First-principles data

1. LaAlSn in P-6m2: LDA volume per atom 25.3 Å3/atom
2. mercury zinc ruthenium selenide (Hg24Zn7RuSe32) in Fmm2: r²SCAN+rVV10 volume per atom 27.2 Å3/atom
3. tungsten aluminum oxide (WAlO4) in Cmmm: PET-MAD-S 1.6 (machine-learned potential) volume per atom 9.9 Å3/atom; vs expt.: WAlO4 (C2/m): volume 9.78 Å³/atom (diffraction)
4. niobium silicide (NbSi2) in Cmcm, (001) biaxial strain, ε = -1.2%: r²SCAN volume per atom 14.8 Å3/atom; vs expt.: unstrained NbSi2 (P6222): volume 14.60 Å³/atom (diffraction)
5. lanthanum nitride (La2N) in R-3m: LDA volume per atom 24.6 Å3/atom
6. SrLaAuSTe2 in Cmcm: r²SCAN+rVV10 volume per atom 28.8 Å3/atom
7. intermetallic MgZrCo in Cmcm, at 9 gigapascals: r²SCAN+rVV10 volume per atom 16.6 Å3/atom
8. C6H4BrNO in P2_1: HSE06+D3 (remark: doubtful: it relaxed to a cell whose proportions differ from the given one's by over 8%) volume per atom 12.7 Å3/atom; vs expt.: volume 11.84 Å³/atom (100 K, diffraction)
9. Nb2CSe in P6_3/mmc: r²SCAN volume per atom 14.9 Å3/atom
10. ordered Sr0.25Ca0.75Ge in Cm, uniaxial strain ε = -2% along [100]: HSE volume per atom 25.7 Å3/atom
11. intermetallic Ba8Pd2Au3 in C2/m: r²SCAN+rVV10 volume per atom 42.8 Å3/atom
12. intermetallic Ni2AuIn2 in P3m1, at 4 gigapascals: SevenNet-0 (machine-learned potential) volume per atom 16.8 Å3/atom
13. intermetallic SrHfIr2Al in I-4m2: r²SCAN volume per atom 20.8 Å3/atom
14. zirconium osmium silicide (ZrOsSi) in P-62m, non-spin-polarized: r²SCAN volume per atom 15.9 Å3/atom
15. K2HoBiS4 in P2/m: r²SCAN+rVV10 volume per atom 26.0 Å3/atom
16. manganese niobium rhodium selenide (MnNbRhSe4) in Cm: r²SCAN volume per atom 20.7 Å3/atom